r²SCAN+D3(BJ) gives monoclinic C2H5Cl (P2_1/c) a lattice constant a of 5.241 Å, a lattice constant b of 9.599 Å, a lattice constant c of 7.698 Å, a density of 1.316 g/cm³, a mean distance to the nearest neighbour of 1.179 Å and a β of the conventional cell of 122.8 °. In experiments on it, a = 5.282, b = 9.815 Å (single crystal, 100 K, single-crystal X-ray diffraction, on the paper's own axes).